Task: estimate the MACE-MPA-0 (machine-learned potential) result for cubic BN (biaxial ε∥ = -0.5%, (001) plane).
Answer: volume 6.0 Å³/atom
As measured, unstrained BN (F-43m) has a volume of 5.91 Å³/atom (diffraction).

Q: What does r2SCAN+rVV10 give for SrCrO3 [P4/mmm, #123]?
A: The volume is 11.0 Å³/atom.

Q: What does LDA give for GaP?
A: The volume is 19.5 Å³/atom.
In the lab, it shows a volume of 20.24 Å³/atom (diffraction).

Task: estimate the PET-OMAD-S (machine-learned potential) result for TiTaWAl5 [P4/mmm, #123].
Answer: volume 15.7 Å³/atom

Q: What does r²SCAN give for Yb2ZrS4 [Cmmm, #65]?
A: The volume is 23.4 Å³/atom.

Q: What does PBEsol give for rutile GeO2 [P4_2/mnm, #136] (biaxial ε∥ = +1.5%, (001) plane)?
A: The volume is 9.6 Å³/atom.
Experimentally, unstrained GeO2 (P42/mnm) has a volume of 9.22 Å³/atom (diffraction).

Q: What does GFN1-xTB (tight binding) give for SnSi5 [I-4m2, #119] (biaxial ε∥ = -3%, (001) plane)?
A: The volume is 22.7 Å³/atom.

Q: What does r²SCAN give for TlCuSc2Se4 [R3m]?
A: The volume is 23.5 Å³/atom.